Computed values

Crystal	Space group	System	Functional	Remark	Formation energy [eV/atom]	observed
ordered ZnSe₀.₅Te₀.₅	R3m	R3m order with 38% unlike pairs	HSE06	-	-0.71	-
Sn₃MgC₄N₈	R3̄m	-	HSE06	-	0.11	-
tantalum(V) fluoride	Pnma	-	r2SCAN+rVV10	-	-3.46	TaF5 (C2/m): formation enthalpy -1902 kJ/mol (298 K)
Ca₂Sr₂AsS₂Cl	Imm2	-	PBEsol	-	-1.94	-
RbPbBr3	Pnma	-	optB86b-vdW	doubtful: it includes the strain energy of another functional's geometry	-1.56	-
Tl₂ScLi	P4/mmm	-	r2SCAN	-	-0.34	-
TeAsBr	P3m1	-	RPA@r2SCAN	-	-0.28	-
Au₂Pd₉Y	P4/mmm	-	r2SCAN	-	-0.33	-
Mg₃CdSe₂STe	Cm	-	LAK	doubtful: it includes the strain energy of another functional's geometry	-1.20	-
Sr2MgZn2Sn2(PO4)4	P1	-	r2SCAN	-	-2.38	-
Sc₂PbSe₄	Pnma	-	r2SCAN+rVV10	-	-1.60	-
Mg₂Li₂SbP	P4mm	-	PET-OMat-S (machine-learned potential)	-	-0.53	-
SiO2	Cmc21	-	r2SCAN	-	-3.01	SiO2 (P3121): formation enthalpy -910.9 kJ/mol, or -3.147 eV/atom (298 K, Kubaschewski thermochemical tables)
W₅Nb₃	Im3̄m	-	r2SCAN	-	-0.05	-
CoNbTi₃	C2/m	-	r2SCAN	-	-0.10	-
RbZnFe2Br8	C2/m	-	r2SCAN+U+rVV10	-	-0.93	-